{"formula": "Lu2AlSi2 (Immm, 10 atoms per cell, single crystal, single-crystal X-ray diffraction)", "source": "lab-measured", "unit cell volume [Å³]": 191}
{"formula": "ZrO2 (cubic, Fm-3m, 12 atoms per cell, CaO-stabilized, rounded value)", "source": "lab-measured", "unit cell volume [Å³]": 133}
{"formula": "LuAsO4 (I41/amd, 24 atoms per cell, diffraction)", "source": "lab-measured", "unit cell volume [Å³]": 301}
{"formula": "PuAsSe (ZrSiS type, P4/nmm, Z = 2)", "source": "lab-measured", "unit cell volume [Å³]": 139}
{"formula": "BaMnO3 (P63/mmc, Z = 8, diffraction)", "source": "lab-measured", "unit cell volume [Å³]": 521}
{"formula": "CaTiF6 (R-3m, hexagonal axes, 24 atoms per cell, diffraction)", "source": "lab-measured", "unit cell volume [Å³]": 408}
{"formula": "C15H12BrFN2O4 (P1, Z = 1, 100 K, diffraction)", "source": "lab-measured", "unit cell volume [Å³]": 368}
{"formula": "HgH4C4Br2N2 (C2/m, Z = 2, 100 K, diffraction)", "source": "lab-measured", "unit cell volume [Å³]": 370}
{"formula": "C9H6NO (P-1, Z = 2, diffraction)", "source": "lab-measured", "unit cell volume [Å³]": 334}
{"formula": "Eu5Cd2Sb5O (Cmcm, 52 atoms per cell, 120 K, diffraction)", "source": "lab-measured", "unit cell volume [Å³]": 1510}
{"formula": "FeAl2O4 (spinel, Fd-3m, 56 atoms per cell)", "source": "lab-measured", "unit cell volume [Å³]": 542}
{"formula": "Np3Te4 (Th3P4 type, I-43d, Z = 4)", "source": "lab-measured", "unit cell volume [Å³]": 831}